Simulation summary

We ran hybrid DFT (HSE06) on tetragonal cesium indium selenide CsInSe2 (I-42d, tetragonal) and found that its theoretical band gap Eg is 2.26 eV. When CsInSe2 (phase not stated) is measured, the band gap is 2.81 eV.

When monoclinic sodium silver mercury oxide NaAgHgO2 (Cc, monoclinic) is calculated with r2SCAN+rVV10, the ρ_calc is 7.73 g/cm³ and the cohesive energy per atom is 2.86 eV/atom.

We ran DFT (r2SCAN) on orthorhombic CuCN2 (Cmcm, orthorhombic) and found that its E_form is 0.31 eV/atom.

When hexagonal Na3P (P6_3/mmc, hexagonal) is calculated with G0W0@r2SCAN, the theoretical minimum direct band gap (G0W0+SOC) is 1.57 eV and the theoretical energy of the minimum direct gap above Eg in G₀W₀ with SO coupling is 0.00 eV.

We ran r2SCAN+rVV10 on orthorhombic palladium chloride PdCl3 (Immm, orthorhombic) and found that its E_form is -0.62 eV/atom.

We ran hybrid DFT (HSE06) on scheelite HfGeO4 and found that its theoretical direct gap Eg^dir is 6.31 eV.

We ran r2SCAN+rVV10 on trigonal beryllium zinc sulfide BeZnS2 (P3m1, trigonal) and found that its theoretical band gap Eg is 3.51 eV.

We ran r2SCAN+rVV10 on HgPt2I6 (P1) and found that its magnetic moment per atom is 0.00 μ_B/atom.

We ran hybrid DFT (HSE06) on rhombohedral barium titanium tin oxide Ba4Ti3SnO12 (R3m, rhombohedral) and found that its theoretical Eg (with SOC) is 4.33 eV.

When LaPO4 (I41/amd) (gap: HSE06, wavelength: 257, thickness: 500) is calculated with DFT (r2SCAN), the theoretical Kane energy at the minimum direct band gap is 0.00 eV.

When AlB2N2P (P3m1) is calculated with MACE-MPA-0 (machine-learned potential), the c44 is 89.95 GPa, the Voigt-Reuss-Hill Poisson ratio ν_VRH is 0.340, the longitudinal sound velocity vl (polycrystalline) is 9.954 km/s, the transverse sound velocity vt of the polycrystalline aggregate is 4.903 km/s and the Debye temperature from elastic constants is 770.1 K.

We ran DFT (PBEsol) on a (11-20) thin film of aluminum antimonide AlSb (about 11 Å thick, with As for the outermost Sb) and found that its E_vac − E_VBM is 5.26 eV.

We ran HSE06@PBE on CaF2 (Fm-3m) and found that its theoretical band gap Eg is 9.42 eV. Measurements on it find a band gap of 12.0 eV (fluorite).

When hexagonal LaNaAsH (P-6m2, hexagonal) is calculated with DFT (PBE), the theoretical direct gap Eg^dir is 0.82 eV.

When orthorhombic LiBF4 (C222_1, orthorhombic) is calculated with DFT (r2SCAN), the V/N is 12.9 A^3/atom. Experimentally, LiBF4 (P3121) has a volume of 12.67 Å³/atom (200 K, diffraction).

When monoclinic PdLa2H3O2 (C2/m, monoclinic) is calculated with DFT (r2SCAN), the ρ_calc is 6.22 g/cm³, the signed distance to the hull of all other phases (positive above) is -15 meV per atom and the cohesive energy per atom is 4.95 eV/atom.

When cubic cesium lithium yttrium iodide Cs2LiYI6 (Fm-3m, cubic) is calculated with r2SCAN+rVV10, the shear modulus G is 10 GPa and the modulus of elasticity is 25 GPa.

We ran PBE+D3(BJ) on a two-dimensional crystal of titanium selenide TiSe2 (two layers, parallel, Se over Ti) and found that its binding energy per unit area between the two layers is 0.488 J/m².

We ran hybrid DFT (HSE06) on tetragonal indium sulfide InS (P4_2/m, tetragonal) and found that its magnetic moment per atom is 0.00 μ_B/atom.

When hexagonal cobalt germanide CoGe (P6_3/mmc, hexagonal) is calculated with PET-OMat-S (machine-learned potential), the V/N is 13.8 A^3/atom.

We ran DFT (PBEsol) on BaSe3 (P-421m) and found that its electron effective mass m* is 0.36 mₑ.

When rhombohedral YCaPo2 (R-3m, rhombohedral) is calculated with DFT (PBEsol), the magnetic moment per atom is 0.00 μ_B/atom.

We ran DFT (r2SCAN) on Ag substituting for Ni in NiFeSb (R3m) (1 in 8) (remark: doubtful) and found that its total spin moment ms of the cell is 0.112 Bohr magnetons and its maximum atom-resolved spin moment is 3.293 Bohr magnetons.

We ran PET-OMat-S (machine-learned potential) on TiMoCu2 (Pmmm) and found that its minimum optical phonon frequency ω_min at the Γ point (imaginary modes negative) is 109.7 cm-1.

We ran r2SCAN+rVV10 on trigonal Mg2Pt3CuBi3 intermetallic (P3m1, trigonal) and found that its ρ_calc is 11.32 g/cm³, its signed distance to the hull of all other phases (positive above) is 104 meV per atom, its cohesive energy per atom is 4.13 eV/atom and its electronic density of states at the Fermi level N(EF) is 0.36 per eV per atom.

When cubic scandium zinc carbide Sc3ZnC (Pm-3m, cubic) (wavelength: 633, thickness: 10) is calculated with DFT (r2SCAN), the C*ab is 12, the integrated solar absorptance A_sol of an optically flat surface is 56 %, the T_vis (daylight, 10 nm thick film) is 27 %, the bandwidth of hyperbolic dispersion is 0.00 eV, the absolute reflectance anisotropy between polarizations at 633 nm is 0 points and the spectrally averaged (400–700 nm) volume-normalised absorption of a small nanosphere in water is 11.7 μm² per μm³.

We ran DFT (r2SCAN) on cubic Au2CuAl intermetallic (Fm-3m, cubic) and found that its magnetic moment per atom is 0.00 μ_B/atom.

We ran r2SCAN+rVV10 on hexagonal sodium lead bismuth chloride NaPbBiCl6 (P-6, hexagonal) and found that its V/N is 23.6 A^3/atom.

We ran DFT (r2SCAN) on tetragonal lithium ruthenium rhodium silicide Li3Ru4Rh2Si3 (I4/mmm, tetragonal) and found that its magnetic moment per atom is 0.00 μ_B/atom.

When orthorhombic SiS2 (+2.4% uniaxial strain along [100]) is calculated with r2SCAN+rVV10, the strain energy per atom is 0.187 meV per atom and the σ (uniaxial, tension positive) is 0.125 GPa.

We ran DFT (r2SCAN) on irarsite (IrAsS) (P2_13, cubic) and found that its ρ_calc is 10.13 g/cm³, its signed distance to the hull of all other phases (positive above) is 6 meV per atom and its cohesive energy per atom is 5.01 eV/atom. In the lab, IrAsS (pyrite-type derivative) shows a density of 10.23 g/cm³ (298 K, X-ray density).

We ran DFT (PBE) on tetragonal tantalum tungsten rhenium boride Ta4WReB4 (P4/m, tetragonal) and found that its ρ_calc is 15.51 g/cm³, its cohesive energy per atom is 8.06 eV/atom and its electronic density of states at the Fermi level N(EF) is 0.36 per eV per atom.